[r²SCAN] LaNiCuGa2 (space group P4/nmm): Im ε_inter at ħω = 3 eV = 9.9, Im ε_inter at ħω = 5 eV = 8.4
[r²SCAN] La3Ir2Cu4 (space group C2/m): bare Drude plasma energy = 2.81 eV, lowest principal unscreened plasma frequency = 2.08 eV, lowest plasmon excitation energy = 11.46 eV, α_s (opaque sample) = 44 %, T_vis of a 10 nm film = 20 %, spectral width of the indefinite-permittivity range = 0.00 eV
[r²SCAN] K4Li4Te3Se (space group Pm): atomic volume = 27.8 Å³ per atom
[r²SCAN+rVV10] ScSbSe3 (space group P21/m), at 300 K: phonon frequency below which 50% of the heat is carried for a grain size of 100 nm = 45 1/cm, phonon frequency below which 90% of the heat is carried for a grain size of 100 nm = 115 1/cm
[HSE06] K2USnSe4 (space group P2/m): calculated energy gap = 1.61 eV
[r²SCAN] SZO (space group C2/m): heat of formation = -3.49 eV per atom [measured: SrZrO3 (Pnma): formation enthalpy = -1767.3 kJ/mol (298 K)]
[r²SCAN] Na2CePrS4 (space group P2/m): conduction-band effective mass along b = 0.84 m_e, electron effective mass m* along a direction tilted 8° from the reciprocal axis a* = 0.87 m_e, m_e* at 8° from c = 1.1 m_e
[r²SCAN+rVV10] C6H18N16O6 (space group P-1): electron effective mass m* along a direction tilted 16° from the reciprocal axis a* = 2.0 m_e, effective mass of electrons at an angle of 15° to the crystallographic b axis = 10 m_e, electron effective mass at 3° from c* = 40 m_e
[r²SCAN] beta-Si3N4 (space group P63/m), C on Si's site next to O on N's site: relative energy of the most stable configuration found at 3.38 Å separation (q = +1, closest pair set to zero) = 1.78 eV, relative energy of the most stable configuration found at 3.91 Å separation (q = +1, closest pair set to zero) = 1.81 eV
[r²SCAN] Y2InSi2 (space group Pbam): real dielectric function ε_1(633 nm) = 2.1, ε_2 at 633 nm = 25
[r²SCAN] CaCo2Ga (space group P63/mmc): worst-axis ρ_0λ = 200 ×10⁻¹⁶ Ω m²
[r²SCAN+rVV10] C3H3O3N3 (space group C2/c): atomic volume = 9.5 Å³ per atom [measured: volume = 10.08 Å³/atom (293 K, diffraction)]
[r²SCAN] AgInMoO5 (space group C2/c): m_e* = 1.10 m_e
[r²SCAN] TlBaO2Br (space group Cmcm): hull distance = 80 meV per atom, cohesive energy (E_coh) = 3.94 eV per atom, calculated density = 6.80 g/cm³, formation energy per atom including spin-orbit coupling = -1.708 eV per atom
[r²SCAN] ZrSe3 (space group P21/m): rms deviation of selenium atoms from their equilibrium positions along one axis at 0 K = 4.4 pm, rms deviation of selenium atoms from their equilibrium positions along one axis at 300 K = 10.3 pm, rms deviation of zirconium atoms from their equilibrium positions along one axis at 0 K = 3.7 pm, rms deviation of zirconium atoms from their equilibrium positions along one axis at 300 K = 8.4 pm
[HSE06] GdBiO2I2 (space group P4mm): calculated smallest valence-to-conduction band separation at the same k-point = 3.05 eV, calculated E_g^SOC = 2.08 eV
[r²SCAN shifted to the HSE06 gap] LiCuO (space group I4/mmm): n_o(589 nm) = 2.44, RI at 589 nm (along c) = 2.32
[r²SCAN] Sc5Sb3S (space group P63/mcm): rigidity modulus = 53 GPa, elastic modulus (E) = 133 GPa
[r²SCAN+rVV10] monoclinic ScAl3N4(010)/cubic Pt(111) interface (remark: this method missed its lab check): total (electronic + ionic) dielectric constant of the film's bulk phase along the interface normal = 9.08, bulk ε_∞,zz of the film material (z along the film normal) = 4.82
[r²SCAN] MgGa2O4 (space group P4122), (001) surface, ending in half a plane of Ga over MgGaO4: energy of occupied surface states above the valence band maximum = 0.17 eV, directionally averaged tensile surface stress = 1.8 N/m
[r²SCAN+rVV10] glassy TiO2-MgO (38 mol% MgO, balance TiO2) (remark: a learned potential made the glass): electronic contribution to the dielectric constant = 4.61, static dielectric constant = 23.3
[SCAN] BaCu2Al3 (space group P6/mmm): electronic density of states near the Fermi level (within about 0.2 eV) = 0.360 states/eV per atom
[rev-vdW-DF2] Pt11HfS24 (space group R-3): heat of formation = -0.49 eV per atom
[r²SCAN] ScAu2 (space group I4/mmm): atomic volume = 18.3 Å³ per atom